DFT results

1. TaPtSi in Pnma, element: Pt: PBEsol, harmonic ratio of the lowest phonon gap's upper edge to its lower (1 if there is no gap) by PBEsol 1.97, zero-point energy by PBEsol 36.8 meV per atom, vibrational entropy at 298 K by PBEsol 97.8 J/(mol K), mean frequency of Pt's vibrations by PBEsol 116 cm⁻¹, mean force constant of Pt by PBEsol 195 N/m, root-mean-square displacement of Pt along one axis at 0 K by PBEsol 0.0298 Å
2. Heusler AlNi₂Hf: GGA-PBEsol lowest optical phonon at the zone centre (negative if imaginary) 116.3 cm⁻¹, mean linear thermal expansion coefficient at 300 K 10.47 10⁻⁶/K, mean Grüneisen parameter at 300 K 1.889, heat capacity at constant pressure at 300 K 96.88 J/(mol K), entropy at 298.15 K 133.36 J/(mol K)
3. AlNa₃F₆ in P2₁/c: r2SCAN, harmonic, at constant volume harmonic heat capacity at 298 K by r2SCAN 207 J/(mol K) [expt.: heat capacity 217.4 J/(mol K) (298.15 K, evaluated compilation)]
4. CaH₂ in Fm3̄m: DFT-LDA lowest optical phonon at the zone centre (negative if imaginary) 729.8 cm⁻¹, mean linear thermal expansion coefficient at 300 K 10.98 10⁻⁶/K, mean Grüneisen parameter at 300 K 0.991, heat capacity at constant pressure at 300 K 38.10 J/(mol K), entropy at 298.15 K 35.04 J/(mol K) [expt.: CaH2 (Pnma): heat capacity 41 J/(mol K) (298.15 K), standard entropy 41.4 J/(mol K) (298.15 K, assessed standard value)]
5. CsCaH3 in Pm-3m: PET-OMAD-S (machine-learned potential) lowest optical phonon at the zone centre (negative if imaginary) 112.4 cm⁻¹, mean linear thermal expansion coefficient at 300 K 18.10 10⁻⁶/K, mean Grüneisen parameter at 300 K 0.885, heat capacity at constant pressure at 300 K 84.60 J/(mol K), entropy at 298.15 K 107.90 J/(mol K)
6. famatinite-type InGa3P4 in I-42m: GGA-PBEsol lowest optical phonon at the zone centre (negative if imaginary) 85.58 cm⁻¹, mean linear thermal expansion coefficient at 300 K 4.648 10⁻⁶/K, mean Grüneisen parameter at 300 K 0.645, heat capacity at constant pressure at 300 K 176.88 J/(mol K), entropy at 298.15 K 224.00 J/(mol K)
7. CsICl in I4/mmm, element: Cs: r2SCAN+rVV10, harmonic ratio of the lowest phonon gap's upper edge to its lower (1 if there is no gap) by r2SCAN 1.34, zero-point energy by r2SCAN 15.3 meV per atom, vibrational entropy at 298 K by r2SCAN 158.4 J/(mol K), harmonic heat capacity at 298 K by r2SCAN 73.5 J/(mol K), mean frequency of Cs's vibrations by r2SCAN 56 cm⁻¹
8. nickeline (NiAs): GGA-PBEsol lowest optical phonon at the zone centre (negative if imaginary) 114.0 cm⁻¹, mean linear thermal expansion coefficient at 300 K 12.20 10⁻⁶/K, thermal expansion coefficient across the c axis at 300 K 10.85 10⁻⁶/K, thermal expansion coefficient along the c axis at 300 K 14.89 10⁻⁶/K, mean Grüneisen parameter at 300 K 1.972, heat capacity at constant pressure at 300 K 48.76 J/(mol K)
9. LiIrAl2 in Fm-3m: GGA-PBEsol lowest optical phonon at the zone centre (negative if imaginary) 210.8 cm⁻¹, mean linear thermal expansion coefficient at 300 K 10.15 10⁻⁶/K, mean Grüneisen parameter at 300 K 1.663, heat capacity at constant pressure at 300 K 87.88 J/(mol K), entropy at 298.15 K 98.76 J/(mol K)
10. Bi₂CaBr₂ in R3̄m: a learned potential, harmonic, at constant volume, on a structure that the potential relaxed and DFT didn't harmonic heat capacity at 298 K by a learned potential 121.5 J/(mol K)
11. MgNa₂GeO₄ in Pc, element: Na: a learned potential, harmonic, on a structure that the potential relaxed and DFT didn't ratio of the lowest phonon gap's upper edge to its lower (1 if there is no gap) by a learned potential 1.27, zero-point energy by a learned potential 68.2 meV per atom, vibrational entropy at 298 K by a learned potential 154.4 J/(mol K), mean frequency of Na's vibrations by a learned potential 209 cm⁻¹, root-mean-square displacement of Na along one axis at 298 K by a learned potential 0.112 Å
12. ordered Cs₀.₅Rb₀.₅H in P4/mmm: PET-OMAD-S (machine-learned potential) (remark: doubtful) mean linear thermal expansion coefficient at 300 K 23.16 10⁻⁶/K, mean Grüneisen parameter at 300 K 0.717, heat capacity at constant pressure at 300 K 40.32 J/(mol K), entropy at 298.15 K 70.60 J/(mol K)
13. AlCd₃Ba₂ in Pmc2₁: a learned potential, harmonic, at constant volume, on a structure that the potential relaxed and DFT didn't harmonic heat capacity at 298 K by a learned potential 146.4 J/(mol K)
14. rock-salt CsCl in Fm-3m: GGA-PBEsol mean linear thermal expansion coefficient at 300 K 36.19 10⁻⁶/K, mean Grüneisen parameter at 300 K 1.622, heat capacity at constant pressure at 300 K 51.80 J/(mol K), entropy at 298.15 K 104.60 J/(mol K) [expt.: CsCl (Pm-3m): Grüneisen parameter 1.97 (at normal volume (V/V0 = 1)), heat capacity 52.08 J/(mol K) (279.54 K), standard entropy 101.17 J/(mol K) (298 K); CsCl (cubic, Pm-3m): linear thermal expansion coefficient 45 10⁻⁶/K]
15. MgH₅B in P2₁2₁2₁: a learned potential, harmonic, on a structure that the potential relaxed and DFT didn't ratio of the lowest phonon gap's upper edge to its lower (1 if there is no gap) by a learned potential 1.53, zero-point energy by a learned potential 191.7 meV per atom, vibrational entropy at 298 K by a learned potential 82.6 J/(mol K)
16. ZnLi₂Ge in F4̄3m: GGA-PBEsol lowest optical phonon at the zone centre (negative if imaginary) 170.0 cm⁻¹, mean linear thermal expansion coefficient at 300 K 23.97 10⁻⁶/K, mean Grüneisen parameter at 300 K 1.508, heat capacity at constant pressure at 300 K 91.56 J/(mol K), entropy at 298.15 K 110.00 J/(mol K)
17. half-Heusler SnNiZr in F4̄3m: PET-OMAD-S (machine-learned potential) mean linear thermal expansion coefficient at 300 K 9.203 10⁻⁶/K, mean Grüneisen parameter at 300 K 1.655, heat capacity at constant pressure at 300 K 71.34 J/(mol K), entropy at 298.15 K 94.86 J/(mol K) [expt.: linear thermal expansion coefficient 11 10⁻⁶/K (323 to 673 K, high-temperature X-ray diffraction)]
18. MgZnS2 in P-4m2: GGA-PBEsol mean Grüneisen parameter at 300 K 0.570, heat capacity at constant pressure at 300 K 89.04 J/(mol K), entropy at 298.15 K 111.28 J/(mol K)
19. Mg₂SrSb₂ in C2/m: PET-OMAD-S (machine-learned potential) mean linear thermal expansion coefficient at 300 K 16.60 10⁻⁶/K, mean Grüneisen parameter at 300 K 1.427, heat capacity at constant pressure at 300 K 121.55 J/(mol K), entropy at 298.15 K 190.60 J/(mol K)
20. 4H-ZnS: GGA-PBEsol lowest optical phonon at the zone centre (negative if imaginary) 56.81 cm⁻¹, mean linear thermal expansion coefficient at 300 K 6.465 10⁻⁶/K, thermal expansion coefficient across the c axis at 300 K 6.638 10⁻⁶/K, thermal expansion coefficient along the c axis at 300 K 6.117 10⁻⁶/K, mean Grüneisen parameter at 300 K 0.788, heat capacity at constant pressure at 300 K 45.18 J/(mol K) [expt.: ZnS (hexagonal, P63mc): linear thermal expansion coefficient 6.5 10⁻⁶/K (in the basal plane), linear thermal expansion coefficient 4.6 10⁻⁶/K (along c); ZnS (phase not stated): Grüneisen parameter 0.76 (298 K), heat capacity 45.8 J/(mol K) (298 K, CVD); ZnS (sphalerite, F-43m): linear thermal expansion coefficient 6.7 10⁻⁶/K (313 K)]
21. tetragonal PdO in P42/mmc, at 10 GPa: GGA-PBEsol lowest optical phonon at the zone centre (negative if imaginary) 161.8 cm⁻¹, mean Grüneisen parameter at 300 K 0.920, heat capacity at constant pressure at 300 K 37.18 J/(mol K), entropy at 298.15 K 38.62 J/(mol K) [expt.: PdO (P42/mmc) at ambient pressure: heat capacity 7.44 cal/(mol K) (291 K), standard entropy 39.3 J/(mol K) (298 K)]
22. PtSiSb in P21/c, element: Sb: a learned potential, harmonic, on a structure that the potential relaxed and DFT didn't ratio of the lowest phonon gap's upper edge to its lower (1 if there is no gap) by a learned potential 1.26, zero-point energy by a learned potential 38.4 meV per atom, vibrational entropy at 298 K by a learned potential 89.4 J/(mol K), mean frequency of Sb's vibrations by a learned potential 154 cm⁻¹, root-mean-square displacement of Sb along one axis at 298 K by a learned potential 0.065 Å
23. LuO₂H in Pmn2₁: r2SCAN+D4, quasi-harmonic to first order, at constant pressure, with the electrons' part, if any heat capacity at constant pressure at 300 K by r2SCAN 65.2 J/(mol K)
24. HgSrSbH in P3m1, element: Sr: PBEsol, harmonic ratio of the lowest phonon gap's upper edge to its lower (1 if there is no gap) by PBEsol 1.31, zero-point energy by PBEsol 48.2 meV per atom, vibrational entropy at 298 K by PBEsol 154.4 J/(mol K), mean frequency of Sr's vibrations by PBEsol 90 cm⁻¹, mean force constant of Sr by PBEsol 46 N/m, root-mean-square displacement of Sr along one axis at 0 K by PBEsol 0.0503 Å
25. KI in Fm-3m: PET-OMAD-S (machine-learned potential) mean linear thermal expansion coefficient at 300 K 39.11 10⁻⁶/K, mean Grüneisen parameter at 300 K 1.458, heat capacity at constant pressure at 300 K 51.88 J/(mol K), entropy at 298.15 K 109.80 J/(mol K) [expt.: linear thermal expansion coefficient 42.6 10⁻⁶/K (313 K), Grüneisen parameter 1.63 (298 K, thermal expansion), heat capacity 53 J/(mol K) (298 K), standard entropy 106.3 J/(mol K) (298.15 K)]
26. rock-salt PbSe in Fm3̄m, at 6 GPa: GGA-PBE mean linear thermal expansion coefficient at 300 K 11.17 10⁻⁶/K, heat capacity at constant pressure at 300 K 49.68 J/(mol K), entropy at 298.15 K 94.82 J/(mol K) [expt.: PbSe (Fm-3m) at ambient pressure: linear thermal expansion coefficient 19.4 10⁻⁶/K (295 K), standard entropy 102.5 J/(mol K) (298.15 K, evaluated compilation); PbSe (cubic, Fm-3m) at ambient pressure: heat capacity 50.2 J/(mol K) (298 K)]
27. Cd2SeTe in R3m: GGA-PBEsol lowest optical phonon at the zone centre (negative if imaginary) 30.56 cm⁻¹, mean linear thermal expansion coefficient at 300 K 5.424 10⁻⁶/K, mean Grüneisen parameter at 300 K 0.580, heat capacity at constant pressure at 300 K 97.16 J/(mol K), entropy at 298.15 K 180.60 J/(mol K)
28. FeMn₂LiO₆ in R3: PET-OMat, quasi-harmonic to first order, at constant pressure, on a structure that the potential relaxed and DFT didn't heat capacity at constant pressure at 300 K by a learned potential 189 J/(mol K)
29. AuNa₂P in Cmcm: PBEsol, harmonic ratio of the lowest phonon gap's upper edge to its lower (1 if there is no gap) by PBEsol 1.03, zero-point energy by PBEsol 27.8 meV per atom, vibrational entropy at 298 K by PBEsol 152.4 J/(mol K), harmonic heat capacity at 298 K by PBEsol 94.4 J/(mol K)
30. NbP₄ in C2/c: a learned potential, quasi-harmonic to first order, at constant pressure, on a structure that the potential relaxed and DFT didn't heat capacity at constant pressure at 300 K by a learned potential 104.0 J/(mol K)
31. AgYbAs in P6̄2m: PET-OMat, quasi-harmonic to first order, at constant pressure (on a structure that the potential relaxed and DFT didn't) heat capacity at constant pressure at 300 K by a learned potential 75.6 J/(mol K)
32. hcp Mg in P63/mmc: GGA-PBEsol lowest optical phonon at the zone centre (negative if imaginary) 126.4 cm⁻¹, mean linear thermal expansion coefficient at 300 K 23.33 10⁻⁶/K, thermal expansion coefficient across the c axis at 300 K 20.71 10⁻⁶/K, thermal expansion coefficient along the c axis at 300 K 28.57 10⁻⁶/K, mean Grüneisen parameter at 300 K 1.517, heat capacity at constant pressure at 300 K 24.51 J/(mol K) [expt.: linear thermal expansion coefficient 26 10⁻⁶/K (hcp, 273 to 373 K), linear thermal expansion coefficient 26.1 10⁻⁶/K (hcp, single crystal, in the basal plane, 293 to 373 K, direct dilatometry), linear thermal expansion coefficient 25.7 10⁻⁶/K (along c, 298 K), Grüneisen parameter 1.51 (expansion), heat capacity 25.4 J/(mol K) (291 K)]